GdZn2 [Imma] was studied in r²SCAN+rVV10, where its formation energy from the elements equals -0.41 eV per atom.
LaLi$_{3}$SbP [No. 10] was studied in r²SCAN, where its formation energy from the elements equals -1.06 eV per atom.
Mg2Zr4VN8 [I4/mmm] was studied in r²SCAN, where its formation energy from the elements equals -1.52 eV per atom.
Within r²SCAN, wurtzite InSb [P63mc] (no spin) is found to have a formation energy from the elements of -0.24 eV per atom. In the lab, InSb (F-43m) shows a formation enthalpy of -34.1 kJ/mol (298 K, tin solution calorimetry).